Calculated properties

MS1 gives VPd4Au3 (space group No. 69) a density of electronic states g(E) within roughly 0.4 eV on either side of the Fermi level of 0.701 states/eV per atom and a maximum atom-resolved spin moment of 1.795 Bohr magnetons.
r²SCAN+rVV10 gives P4/nmm InBi(001) on R-3 Mo3Te4(01-12) a work of separation (WoS) of 0.48 J/m2, a shortest distance across the interface of 2.90 Å and a contact potential difference Φ(film) − Φ(substrate) of -0.67 eV.
DFT-r2SCAN gives NdYS3 (space group No. 62) a formation energy from the elements of -2.4 eV/atom.
r²SCAN+rVV10 predicts that Sr3La3YTe8 (space group No. 166) has a density of electronic states at εF of 0.35 per eV per atom.
DFT-HSE06 gives CsKS (space group No. 166) a volume per atom of 40 A^3/atom.
DFT-r2SCAN predicts that BeZn3Se2Te2 (space group Pmm2) has a hole effective mass (harmonic mean over directions) of 0.289 mₑ.
r²SCAN+rVV10 predicts that SrPb4Te5 (space group No. 71) has a bulk modulus of 43 GPa.
r²SCAN+U gives Mn3GeO6 (space group No. 146) a magnetic moment per atom of 0.3 μ_B/atom.
DFT-r2SCAN predicts that amorphous Zr54Ti24Ni22 (remark: a learned potential made the glass) has a density ρ of 6.48 g/cm³.
r²SCAN+rVV10 gives a neutral Ga vacancy in GaAlSb2 (space group R3m) (Ga-rich) an energy of formation of 2.6 eV.
DFT-r2SCAN predicts that Ga2AlAsTe3 (space group No. 1) has a bulk modulus of 38 GPa.
r²SCAN+U gives Cs2USCl5 (space group I4mm) a hull distance of 61 meV/atom and a density ρ of 3.89 g/cm³.
DFT-r2SCAN predicts that Cu2Au5Zn5 (space group No. 12) has a maximum ρλ over the transport axes of 11.4 ×10⁻¹⁶ Ω m².
vdW-DF-cx predicts that the (110) MgZr2Mo surface (space group No. 123) (9.6 Å thick film) has a WF of 4.3 eV.
r²SCAN with HSE06 band edges predicts that a missing Sr atom in Sr3ZnPtO6 (space group No. 167) (remark: further charges may be stable) has a (2-/1-) thermodynamic transition level above the valence band edge of 1.02 eV and a (2-/1-) thermodynamic transition level below the conduction band edge of 3.38 eV.
DFT-r2SCAN gives SrMg2IrGa (space group No. 123) a plasma frequency ωp of 3.21 eV, an rms Fermi velocity ⟨v_F²⟩^(1/2) of 5.72 ×10⁵ m/s, a product of resistivity and mean free path of 31.5 ×10⁻¹⁶ Ω m², a minimum plasma frequency of 3.10 eV, a max. plasma freq. of 3.43 eV and a product of bulk resistivity and mean free path (ρ0λ) along the optimal axis of 22.7 ×10⁻¹⁶ Ω m².
r²SCAN+U gives Sr3CoIrO6 (space group No. 15) a Co local moment of 2.61 Bohr magnetons and an Ir local moment of 0.47 Bohr magnetons. Measurements on Sr3CoIrO6 (R-3c) find an ordered moment of 3.6 μB (for Co, 4 K, neutron powder diffraction) and an ordered moment of 0.6 μB (for Ir, 4 K, neutron powder diffraction).
r²SCAN and HSE06 gives La3NiGaS7 (space group No. 173) a maximum squared thickness-shear coupling factor of 20.8 %, a largest effective e31 of a substrate-clamped film of 1.46 C/m² and a maximum harvesting FOM (e31,f)²/(ε_0ε_r) of 10.3 GPa.
DFT-HSE06 gives substitutional Ca on the Al site neighboring substitutional Ca on the Al site in AlN (aluminium nitride) (remark: another spin is within 0.1 eV) a total magnetic moment in charge state +2 of 2 Bohr magnetons and a total magnetic moment in charge state +1 of 3 Bohr magnetons.
r²SCAN (on a learned potential's structures, which DFT didn't relax again where its forces were small, with any size correction from that potential's own relaxations) predicts that Ba3AcMnFeTi2O12 (space group No. 141) (ion: H, by: interstitial, directions: 3) has an Em (H_i, 3D) of 0.4 eV.
r²SCAN + SOC gives electrons in defect chalcopyrite HgAl2Se4 (space group I-4) a (S²σ/τ)_max at room temperature of 3.0 ×10¹⁰ W/(m K² s), a (S²σ/τ)_max at T = 600 K of 11 ×10¹⁰ W/(m K² s) and a (S²σ/τ)_max at T = 900 K of 21 ×10¹⁰ W/(m K² s).
DFT-r2SCAN predicts that LiNbO3-type ZnSnO3 (space group R3c) (+2% biaxial strain in the (11-20) plane) has a theoretical energy gap of 1.8 eV. Measurements on unstrained ZnSnO3 (R3c) find a band gap of 3.4 eV.
DFT-r2SCAN gives Hf3PdAu2Al3 (space group No. 189) a shear modulus of 77.5 GPa, an elastic modulus of 200 GPa, a transverse contraction ratio of 0.29, a density ρ of 11.6 g/cm³, a bulk modulus of 156 GPa and an elastic anisotropy index Aᵁ of 0.25.
WC+SOC predicts that ScP (scandium monophosphide) (space group No. 225) (in the unit cell of GaP) has a theoretical energy gap of 0.0 eV. In the lab, unstrained ScP (Fm-3m) shows a band gap of 1.1 eV (p to d gap).
DFT-r2SCAN gives LaCrAl11 (space group No. 12) an average Bader volume of La of 22.3 Å^3, an average Bader volume of Cr of 17.1 Å^3 and an average Bader volume of Al of 16.9 Å^3.
DFT-r2SCAN predicts that LaAgAu4Ga2 (space group No. 166) has a spectral extent of optical hyperbolicity of 0.00 eV and an average imaginary part of the interband relative permittivity (800–2500 nm) of 48.
DFT-r2SCAN gives the (110) ScGa7N8 surface (space group No. 8) (ScGa-terminated, with 2 N beneath and, on the other side, terminated by 2 Ga, with 2 N and 2 N beneath) a mean specific surface energy of 2.55 J/m2 and an average tensile surface stress (τ11 + τ22)/2 of 0.7 N/m.
DFT-HSE06 predicts that Co6TiSi4 (space group No. 187) has a density of electronic states g(E) within roughly 0.4 eV on either side of the Fermi level of 0.329 states/eV per atom.
MACE-MPA-0 (machine-learned potential) gives Na2O (space group Pnma) a formation energy from the elements of -1.2 eV/atom. Measurements on Na2O (Fm-3m) find a formation enthalpy of -99.45 kcal/mol (291 K).
DFT-r2SCAN gives Sr2Pt4As3 (space group No. 119) an elastic stiffness constant C11 of 159 GPa, an elastic stiffness constant C12 of 74.5 GPa, an elastic stiffness constant C13 of 88.0 GPa, an elastic stiffness constant C33 of 186 GPa, an elastic stiffness constant C44 of 36.5 GPa and an elastic stiffness constant C66 of 4.4 GPa.
r²SCAN+rVV10 shifted to the HSE06 gap predicts that C14H32Br6P2Se (space group No. 2) has a real part of the refractive index at 589 nm with the electric field 34° off the a axis of 1.77, a refractive index (589 nm, 40° from c) of 1.99 and a refractive index at 589 nm in a direction 13° from the b axis of 2.01.
r²SCAN+rVV10 predicts that amorphous SiCOH (atomic ratio Si:C:O:H = 15:51:5:29, density 2.197 g/cm³) (remark: a learned potential made the glass) has a Cahill-Pohl lower limit to the thermal conductivity at room temperature of 1.7 W/m·K, a Cahill–Pohl κ_min(T → ∞) of 2.6 W/m·K, a vL of 9.16 km/s and a shear sound velocity of 5.19 km/s.